DFT results

Formula & Space group & System & Method & Remark & Result & expt. \\
\hline
Na$_4$CmO$_4$ & C2/m & - & r2SCAN meta-GGA & - & effective electron mass at 19° to the [101] direction 1.9 m_0; effective electron mass at 4° to the [10−1] direction 9.8 m_0; effective electron mass in the b direction 15 m_0 & - \\
InSn$_2$Bi & P4/mmm & - & r2SCAN+rVV10 & - & nearest-neighbour spacing d(Sn–Sn) 3.28 angstrom; shortest In–Sn distance 3.29 angstrom; shortest Sn–Bi distance 3.35 angstrom & - \\
CaAg$_6$Al$_6$ & Immm & - & r2SCAN meta-GGA & - & imaginary part of the dielectric constant due to interband transitions at 0.5 eV 91; imaginary part of the dielectric constant due to interband transitions at 0.75 eV 73; imaginary part of the dielectric constant due to interband transitions at 1 eV 60; imaginary part of the dielectric constant due to interband transitions at 1.25 eV 41; imaginary part of the dielectric constant due to interband transitions at 1.5 eV 33; imaginary part of the dielectric constant due to interband transitions at 2 eV 21 & - \\
(10-11)-oriented Ge$_4$Te$_3$Se surface & R3m & - & r2SCAN+rVV10 & - & γ$_{surf}$ 0.35 J/m^2 & - \\
Ca$_3$Bi$_2$ & R-3c & - & r2SCAN+rVV10 shifted to the HSE06 gap & - & calculated onset energy in excess of the band gap E$_g$ 0.16 eV; absorption threshold for vertical transitions at α = 10 μm⁻¹ 2.04 eV; direct-transition absorption coefficient α(589 nm) 13 per μm; ideal solar conversion efficiency of a 0.5 micron thick PV cell without phonon-assisted absorption 27.7 % & - \\
SrZnAl$_3$ & Cmcm & - & r2SCAN meta-GGA & - & volume per atom 21.1 A^3/atom & - \\
CdAl$_4$O$_7$ & C2/c & - & r2SCAN meta-GGA & - & average on-site harmonic force constant for cadmium 140 N/m; average on-site harmonic force constant for aluminum 447 N/m; average on-site harmonic force constant for oxygen 296 N/m & - \\
GdNi$_2$O$_4$ & C2/c & - & r2SCAN+U & - & paramagnetic Curie temperature θ$_p$ -0.76 K & - \\
MoN$_2$ & P-6m2 & at p = 2.5 GPa & r2SCAN meta-GGA & - & wavenumber of the lowest-lying optical phonon at the Brillouin zone centre (negative if imaginary) 577.7 cm^-1; average lattice thermal conductivity at 300 K 163.9 W/m·K; lattice thermal conductivity perpendicular to the c axis at 300 K 151.2 W/m·K; lattice thermal conductivity parallel to c (300 K) 189.3 W/m·K; lattice thermal conductivity (κ$_{xx}$ + κ$_{yy}$ + κ$_{zz}$)/3 at 300 K with one isotope per element 227.4 W/m·K & - \\
C$_{12}$H$_{14}$B$_2$F$_8$N$_2$ & P2$_1$/c & - & r2SCAN+rVV10 & - & effective mass of electrons along the crystallographic a axis 8.8 m_0; effective electron mass in the b direction 15 m_0 & - \\
Fr$_5$HBr$_4$ & I4/mmm & - & r2SCAN+rVV10 shifted to the HSE06 gap & - & absorption threshold for vertical transitions at α = 1 μm⁻¹ 3.66 eV; calculated onset energy in excess of the band gap E$_g$ 0.31 eV; absorption threshold for vertical transitions at α = 10 μm⁻¹ 4.64 eV; direct-transition absorption coefficient α(589 nm) 0.00 per μm; ideal solar conversion efficiency of a 0.5 micron thick PV cell without phonon-assisted absorption 0.6 % & - \\
beta-GeS$_2$ & - & - & HSE06+D3 & - & volume per atom 24.7 A^3/atom & volume = 25.78 Å³/atom (diffraction) \\
ceria (CeO$_2$) & - & chromium interstitial defect (Cr$_\text{i}$), growth conditions most conducive to defect formation & r2SCAN with HSE06 band edges & further charges may be stable & formation energy at the VBM for charge state +6 -7.12 eV; formation energy at the VBM for charge state +5 -7.06 eV; formation energy at the VBM for charge state +4 -6.44 eV; formation energy at the VBM for charge state +3 -4.90 eV; formation energy at the VBM for charge state +2 -2.53 eV & - \\
Mg$_2$Hg$_3$Zn$_3$S$_8$ & P3m1 & - & B1WC & - & calculated minimum direct band gap 1.396 eV & - \\
rock-salt NbC & Fm-3m & - & DFT-LDA & - & bulk modulus B 335 GPa & bulk modulus = 281 GPa (powder, synchrotron X-ray diffraction in a diamond anvil cell to 38 GPa) \\
Rb$_2$LiZnF$_6$ & R-3m & - & r2SCAN meta-GGA & - & net magnetization 0.10 μB/atom & - \\
(102)-oriented BaAlGeF surface & P4/nmm & outermost layer AlF, subsurface BaGe & r2SCAN meta-GGA & - & displacement of surface aluminum atoms away from the middle of the slab -0.29 angstrom; displacement of surface fluorine atoms away from the middle of the slab 0.02 angstrom & - \\
ReO3-type AlF$_3$ & - & - & HSE06 hybrid DFT & - & calculated largest spacing between adjacent energy levels near the Fermi level 10.09 eV; calculated energy gap between occupied and unoccupied states 10.09 eV & AlF3 (R-3c): band gap = 11.0 eV (approximate value) \\
R-3m PdCoO2(01-12) on F-43m BN(110) & - & - & r2SCAN+rVV10 with HSE06 band edges & this method failed a lab check: a barrier's change between two metals on one substrate & n-type Schottky barrier 3.44 eV; p-type Schottky barrier 2.35 eV & - \\
TiCo$_6$P$_4$ & P-6m2 & - & r2SCAN meta-GGA & - & imaginary part of the dielectric constant due to interband transitions at 0.5 eV 30; imaginary part of the dielectric constant due to interband transitions at 0.75 eV 34; imaginary part of the dielectric constant due to interband transitions at 1 eV 30; imaginary part of the dielectric constant due to interband transitions at 1.25 eV 23; imaginary part of the dielectric constant due to interband transitions at 1.5 eV 24; imaginary part of the dielectric constant due to interband transitions at 2 eV 26 & - \\
PbSn$_4$Te$_5$ & R-3m & - & r2SCAN meta-GGA & - & wavenumber of the lowest-lying optical phonon at the Brillouin zone centre (negative if imaginary) -42.30 cm^-1 & - \\
(001)-oriented AgHg$_2$GaTe$_4$ surface & I-42m & - & r2SCAN+rVV10 & - & γ$_{surf}$ 0.25 J/m^2 & - \\
SrRhGa$_4$ & Pmma & - & r2SCAN meta-GGA & - & Drude plasma frequency 3.94 eV; rms Fermi velocity ⟨v_F²⟩^(1/2) 6.62 ×10⁵ m/s; ρλ 22.1 ×10⁻¹⁶ Ω m²; minimum plasma energy ħω_p 3.29 eV; Drude plasma energy (maximum over directions) 4.54 eV; ρ × λ (best axis) 17.4 ×10⁻¹⁶ Ω m² & - \\
Pd$_7$GaP$_2$Te$_2$ & I4/mmm & - & r2SCAN meta-GGA & - & worst-axis resistivity scaling figure of merit ρ$_0$ × λ 70.2 ×10⁻¹⁶ Ω m² & - \\